First-principles data

RbAg₄Cl₇ in Immm by r2SCAN+rVV10 -> first-neighbor distance r(Ag–Cl) 2.46 Å, first-neighbor distance r(Rb–Cl) 3.56 Å
K₂(OH)Br in P2₁/m by r2SCAN shifted to the HSE06 gap -> lowest photon energy with direct absorption coefficient α_dir ≥ 1 μm⁻¹ 5.30 eV, calculated blueshift of the absorption onset from the bandgap 0.12 eV, lowest photon energy with direct absorption coefficient α_dir ≥ 10 μm⁻¹ 6.59 eV, α_dir(589 nm) 0.00 per μm, theoretical maximum power conversion efficiency of a 0.5 μm thick solar cell from direct absorption 0.0 %
RbTi2Br9 in P2/c by r2SCAN+rVV10 -> formation energy relative to the convex hull 5 meV/atom, cohesive energy 3.47 eV per atom, crystal density 4.15 g/cc
Al₃PAs₂ in Imm2 by r2SCAN -> cell volume per atom 22.1 Å3/atom
Sr₁₀CoFe₄Mo₅O₃₀ in P1 by r2SCAN+U -> principal component of the electric field gradient at the cobalt site 10.1 ×10²¹ V/m², EFG asymmetry parameter η at the Co site 0.27, Co quadrupolar coupling magnitude 102 MHz, highest-frequency Co NQR line 21.8 MHz
Na3PtGa3O8 in R-3m by r2SCAN -> ΔE_f -1.80 eV per atom
TlAsSe2 in R3m by r2SCAN -> ΔE_f -0.23 eV per atom
CuPtSbS2 in Cmc21 by r2SCAN -> K/G 2.35, longitudinal sound velocity v_L 4.63 km s⁻¹, transverse elastic wave velocity v_t 2.41 km s⁻¹, average acoustic velocity 2.70 km s⁻¹, Debye temperature (Θ_D) 300 K, κ_min 0.73 W/(m·K)
Nb₃Cu in Pm3̄n by LDA -> density of states within about 0.2 eV of the Fermi energy 1.341 states/eV per atom
Ca₂InGaS₅ in Cmc2₁ by r2SCAN -> electron Fröhlich coupling constant 1.75, electron polaron binding energy E_p 57 meV, polaron mass for electrons 0.64 m₀, average LO phonon energy 32 meV
InAlSb2 in P3m1, -0.75% biaxial strain in the (0001) plane by PBEsol -> cell volume per atom 31.5 Å3/atom
Sc₂Co₃Ni in P6₃/mmc by r2SCAN -> average volume of scandium atoms by Bader partitioning 10.7 Å^3, average volume of cobalt atoms by Bader partitioning 15.0 Å^3, average volume of nickel atoms by Bader partitioning 15.6 Å^3
Be₂Zn₃CdTe₆ in P1 by r2SCAN -> cell volume per atom 27.4 Å3/atom
CaLaPt2In4 in Amm2 by r2SCAN -> mean Bader charge on calcium atoms 1.40 e, mean Bader charge on lanthanum atoms 1.49 e, mean Bader charge on platinum atoms -1.58 e, mean Bader charge on indium atoms 0.07 e
Ti₃PtAl₂C in Fd3̄m by r2SCAN -> ε′(633 nm) -0.46, absorptive part ε_2 of the complex permittivity for 633 nm light 20
Ba₄CaCu₂Cr₄F₂₈ in C2 by r2SCAN+U -> elastic stiffness constant C46 1.4 GPa
SrGa₂As₂ in P2/m by r2SCAN -> mean Bader charge on strontium atoms 1.43 e, mean Bader charge on gallium atoms 0.50 e, mean Bader charge on arsenic atoms -1.22 e
ZrNi₅As in P4/mmm, V_Ni (q = 0) (12-fold site), 28-site supercell by HSE12 -> density of states within about 0.4 eV of the Fermi energy 0.271 states/eV per atom
ScInSb₂S₆ in R3m, under biaxial strain of +3% in the (0001) plane, other dimensions fixed by HSE06 -> calculated bandgap 1.12 eV
CuTa2O6 in Imm2, (100) surface, 11.3 Å film by r2SCAN -> largest atomic spin magnetic moment 0.645 Bohr magnetons
TiNiSi-type TiPtGe, electrons in the conduction band by HSE06 + SOC -> thermopower S with 1e+18 carriers/cm³ at 600 K 5 μV/K, thermopower S with 1e+19 carriers/cm³ at 600 K 2 μV/K, thermopower S with 1e+20 carriers/cm³ at 600 K -23 μV/K, thermopower S with 1e+21 carriers/cm³ at 600 K -55 μV/K
BaPaPO₂ in P4mm by r2SCAN -> principal component of the electric field gradient at the phosphorus site -0.25 ×10²¹ V/m², EFG asymmetry parameter η at the P site 0.00, principal component of the electric field gradient at the oxygen site 0.71 ×10²¹ V/m², EFG asymmetry parameter η at the O site 0.31, O quadrupolar coupling magnitude 0.437 MHz, highest-frequency O NQR line 0.129 MHz
NaYb(CO₃)₂ in Pmc2₁ by HSE06 -> calculated smallest direct gap 3.25 eV
Sc₃NiAl₃Sn₂ in P6̄2m by r2SCAN -> reflectance at 450 nm 48 %, reflectance at 550 nm 46 %, reflectance at 633 nm 49 %, reflectance at 650 nm 51 %
beta-Ga₂O₃, Cl_O–Li_Ga pair by r2SCAN -> lowest energy found at a separation of 3.3 Å relative to the nearest-neighbor pair (charge state -1) 1.26 eV, lowest energy found at a separation of 3.55 Å relative to the nearest-neighbor pair (charge state -1) 1.25 eV, lowest energy found at a separation of 4.29 Å relative to the nearest-neighbor pair (charge state -1) 1.23 eV, lowest energy found at a separation of 4.49 Å relative to the nearest-neighbor pair (charge state -1) 1.34 eV
Sc₂FeCo₃ in P6₃/mmc by r2SCAN -> ΔE_f -0.27 eV per atom
ZrSn₂S₂Se₄ in P3m1 by LDA (VWN) -> calculated bandgap 0.44 eV
Co2Si in Pnma, interstitial He by r2SCAN -> binding energy (BE) of one additional He atom -5.06 eV, ΔV on adding one He atom 10.3 Å^3, change in total magnetic moment of the cell on adding one He atom 0.74 Bohr magnetons
CsLi2Cl3 in Pbcn, electrons by HSE06 + SOC -> thermopower S with 1e+18 carriers/cm³ at 900 K -526 μV/K, thermopower S with 1e+19 carriers/cm³ at 900 K -330 μV/K, thermopower S with 1e+20 carriers/cm³ at 900 K -151 μV/K
Na2SrGeS4 in R3c, on the r2SCAN structure by HSE06 -> calculated smallest direct gap 3.82 eV; vs experimental value: band gap 3.8 eV (powder, optical absorption edge)
ZrTiZn₂Si₄ in P4mm by PET-OMAD-S (machine-learned potential) -> lowest optical phonon frequency at Γ (imaginary shown as negative) 121.5 cm-1
Fm-3m Ag(110) on P21/c Ba2Bi2O5(100) by r2SCAN+rVV10 -> minimum interfacial distance 2.25 Å, interfacial dipole energy 0.877 eV